- monoclinic SrPd4P6 [C2/c, no. 15]: r2SCAN mean Bader charge (Sr) 1.45 e, mean Bader charge (Pd) -0.16 e, mean Bader charge (P) -0.13 e
- Tl3TcF7 [Cm]: r2SCAN+rVV10 Neel temperature 1.3 K, mean field temperature 2.4 K, Curie Weiss temperature -4.8 K, magnon bandwidth 0.63 meV, fastest magnon speed 0.40 km/s, slowest magnon speed 0.09 km/s
- tetragonal Zr4RuZn3 [P4/mmm, no. 123]: r2SCAN formation energy -0.41 eV per atom
- tetragonal KBa2AsO [P4/mmm, no. 123]: r2SCAN+rVV10 energy above hull 38 meV/atom, cohesive energy 3.96 eV/atom, density 4.75 g/cm³
- C12H14N10O [P-1]: r2SCAN+rVV10 calculated least direct gap 3.31 eV
- hexagonal Fr2GdF6 [P-62m, no. 189]: r2SCAN site moments (Gd) 6.86 μB
- monoclinic Ca2CeThAs4 [P2/m, no. 10]: r2SCAN+rVV10 electron effective mass 25.00 electron masses
- amorphous Te60Si23As17: r2SCAN+rVV10 (remark: a learned potential made the glass) harmonic heat capacity (500 K) 0.254 J/(g K), harmonic heat capacity (600 K) 0.256 J/(g K)
- Pt2Si [I4/mmm]: PBE volume 15.8 Å³ per atom; vs measured: volume 15.49 Å³/atom (diffraction)
- monoclinic Mg3Zn2As4 [C2/m, no. 12]: r2SCAN resistivity times mean free path along worst axis 93.2 ×10⁻¹⁶ Ω m²
- β-AlIn0.5Ga0.5O3/β-AlGaO3 on β-Ga2O3(−201): a dielectric-dependent hybrid + spin-orbit coupling electron barrier from the first layer into the second 0.520 eV, calculated first layer's gap 5.13 eV, calculated second layer's gap 6.05 eV
- tetragonal VCrRh [P4/nmm, no. 129]: r2SCAN magnetic moment 0.00 μB per atom
- tetragonal Ba2CaWO6 (112)/orthorhombic RuSb2 (010) stack: r2SCAN+rVV10 work of separation 0.77 J/m², shortest distance across 2.04 Å, interface dipole -1.71 eV
- tetragonal ordered Mg0.5Cd0.5Se [P-4m2, no. 115]: HSE06 calculated least direct gap 2.49 eV, calculated band gap with spin-orbit coupling 2.36 eV, calculated least direct gap with spin-orbit coupling 2.36 eV
- tetragonal TaO2 (100)/monoclinic ScAl3N4 (010) [wurtzite (11-20)] stack: r2SCAN+rVV10 shortest distance across 1.76 Å
- hexagonal Pd2Sn3 [P63/mmc, no. 194]: r2SCAN+D3(BJ) density of states within about 0.2 eV of the Fermi level 0.301 states/eV per atom
- hexagonal YCo3Ni2 [P6/mmm, no. 191]: r2SCAN+DMFT at 600 K with a fixed double counting daylight transmittance of a metal's 10 nm film by DMFT 24 %, paramagnet's gap in DMFT's optics 0.0 eV, weight of the conductivity under 0.5 eV by DMFT, as a share of the bands' 85 %, absorption coefficient at 5000 nm by DMFT 38.7 per μm, reflectance at 5000 nm by DMFT 89 %, solar absorptance of a flat surface by DMFT 35 %
- monoclinic Y(SeO4)F [C2/m, no. 12]: r2SCAN strongest infrared line 795 cm-1, strongest infrared line's intensity 815 km/mol, total infrared intensity 3777 km/mol, highest polar longitudinal frequency 1021 cm-1
- tetragonal Ce2ONTe [I-4m2, no. 119]: HSE06 calculated band gap 0.41 eV
- orthorhombic CsK2MgF5 [Immm, no. 71]: r2SCAN nearest neighbours (Mg–F) 2.01 Å, nearest neighbours (K–F) 2.62 Å, nearest neighbours (Cs–F) 3.08 Å
- cubic SrSnF6 [Fm-3m, no. 225]: LDA (remark: doubtful) hole mass (harmonic mean over directions) 5.404 m_e
- MoSi2-type OsAl2: r2SCAN mean Bader charge (Os) -3.94 e, mean Bader charge (Al) 1.97 e
- IrPt4 [Immm]: r2SCAN density of states within about 0.2 eV of the Fermi level 1.416 states/eV per atom
- monoclinic Na3LiPa2S6 [C2/m, no. 12]: r2SCAN field gradient Vzz (Li) 0.023 ×10²¹ V/m², field gradient's asymmetry (Li) 0.14, quadrupole coupling size (Li) 0.022 MHz, highest NQR line (Li) 0.011 MHz